1. lithium gallosilicate bromide sodalite (Li4Ga3Si3O12Br): HSE06 theoretical minimum direct band gap 5.62 eV, theoretical Eg (with SOC) 5.48 eV, theoretical lowest direct energy gap with spin–orbit effects 5.48 eV
2. zinc-blende GaP (space group F-43m): vdW-DF3-opt2 ΔHf -0.4 eV per atom; vs measured: formation enthalpy -24.4 kcal/mol (sphalerite, 298 K, dissociation pressure)
3. ordered InP0.2As0.8 (space group Imm2, orthorhombic): r²SCAN ρ 5.380 g/cc, mean nearest-neighbour (NN) spacing 2.611 Å, unit-cell parameter a 4.293 Å, length of lattice vector b 21.46 Å, c-axis length 6.063 Å, average In-site bond length (4 nearest neighbors) 2.628 Å
4. HoPtSb (space group F-43m, cubic): r²SCAN (remark: 4f levels left out) convex hull distance ΔE_hull 0.0 meV/atom, ρ 11.4 g/cc, spin-orbit-corrected formation energy per atom -1.362 eV per atom
5. Co2Ag (space group I4/mmm, tetragonal): r²SCAN electronic density of states near the Fermi level (within about 0.4 eV) 0.714 states/eV per atom, electron spin polarization in an energy window around EF -63.02 %, maximum site-projected spin moment 1.912 μB
6. AsTeS2 (space group P1, triclinic), (001) facet: r²SCAN+rVV10 specific surface energy 0.2 J m⁻²
7. Al(OH)3 (space group P2_12_12_1, orthorhombic), p-type transport: HSE06+SOC (remark: The holes are so heavy that they may hop rather than move in bands, which the calculation assumes) (PF/τ)_max (300 K) 16 ×10¹⁰ W/(m K² s), (PF/τ)_max (600 K) 19 ×10¹⁰ W/(m K² s), (PF/τ)_max (900 K) 20 ×10¹⁰ W/(m K² s)
8. NaNd2IrO6 (space group P21/c): r²SCAN me* (5° from [001]) 5.6 mₑ, me* at 5° from the (100) plane normal 15 mₑ, effective mass of electrons along the crystallographic b axis 37 mₑ
9. NaCl-type CaTe, at 300 K: r²SCAN+rVV10 median MFP of heat-carrying phonons 50 nm, median speed of heat-carrying phonons 2.1 km s⁻¹, median relaxation time of heat-carrying phonons 26 ps
10. V3WSi2C2 (space group P3m1, trigonal): r²SCAN+SOC V/N 12 Å3/atom
11. LuIr2 (space group Fd-3m): PBE0 ΔHf -0.9 eV per atom
12. Sr2Pt4As3 (space group I-4m2, tetragonal): r²SCAN bare conduction-electron plasma energy Ep 3.12 eV, smallest principal Drude plasma energy ħω_p 1.67 eV, lowest-energy plasmon 13.77 eV, fraction of incident sunlight absorbed by an opaque specimen 50 %, daylight transmittance of a 10 nm film 36 %, hyperbolic bandwidth 0.07 eV
13. Co3B (space group Pnma, orthorhombic), (100) facet, 10.2 Å film: r²SCAN electronic density of states near the Fermi level (within about 0.2 eV) 0.758 states/eV per atom, electron spin polarization in an energy window around EF -47.57 %, maximum site-projected spin moment 1.917 μB
14. Ba2TmInSe5 (space group Cmc21): r²SCAN and r²SCAN+rVV10 electronic contribution to the dielectric constant 6.09, ionic dielectric constant 6.94, refractive index (RI) 2.47, birefringence 0.092, reflectivity below the band gap 0.179, optical polarizability 39.7 Å³ per formula unit
15. CaLaGa3S7 (space group P2_1, monoclinic): r²SCAN electronic contribution to the dielectric constant 5.24, ionic dielectric constant 7.13, refractive index (RI) 2.29, birefringence 0.057, reflectivity below the band gap 0.154, optical polarizability 40.2 Å³ per formula unit
16. MnPSe3 (space group R-3): r²SCAN+rVV10 max. atomic-sphere spin moment ms 4.38 μB; vs measured: ordered moment 3.6 μB (for Mn, 1.5 K, neutron powder diffraction)
17. Zr3Pd3ZnIn2 (space group Amm2): r²SCAN ε2 at 3 eV excluding the intraband (Drude) term 14, ε2 at 5 eV excluding the intraband (Drude) term 11
18. BaO2 (001) [I4/mmm]/SrMg2N2 (0001) [P-3m1], fit 3: r²SCAN+rVV10 with HSE06 band edges VBO (film relative to the substrate) -1.68 eV, CBO (film relative to the substrate) -0.764 eV
19. NbTaGe (space group I4/mmm): r²SCAN ρ 11.08 g/cc, mean nearest-neighbour (NN) spacing 2.668 Å, unit-cell parameter a 3.819 Å, c-axis length 14.24 Å, average Nb-site bond length (5 nearest neighbors) 2.722 Å
20. LiBaGaF6 (space group P312, trigonal): r²SCAN occupation n_5p per Ba atom 5.9, barium 5p band centre (filled states only, valence band top at zero) -8.15 eV, occupation n_4s per Ga atom 0.4, gallium 4s band centre (filled states only, valence band top at zero) -4.29 eV, occupation n_4p per Ga atom 0.6, gallium 4p band centre (filled states only, valence band top at zero) -2.52 eV
21. K2NaCaBr5 (space group Cmc2_1, orthorhombic): r²SCAN+rVV10 electron effective mass 0.40 mₑ
22. Cs2InAmI6 (space group Fm-3m, cubic): HSE06 theoretical electronic band gap 0.0 eV
23. BaZrO3 (space group I4/mcm, tetragonal), n-type carriers: HSE06+SOC Seebeck coefficient (1e+18 cm⁻³ doping, 300 K) -517 μV K⁻¹, Seebeck coefficient (1e+19 cm⁻³ doping, 300 K) -323 μV K⁻¹, Seebeck coefficient (1e+20 cm⁻³ doping, 300 K) -153 μV K⁻¹, Seebeck coefficient (1e+21 cm⁻³ doping, 300 K) -47 μV K⁻¹
24. Ba12RhPt5 (space group C2/m): r²SCAN+rVV10 orbital-resolved DOS at EF for Ba 5d (eV⁻¹ per Ba atom) 0.39, orbital-resolved DOS at EF for Rh 4d (eV⁻¹ per Rh atom) 0.075, orbital-resolved DOS at EF for Pt 5d (eV⁻¹ per Pt atom) 0.028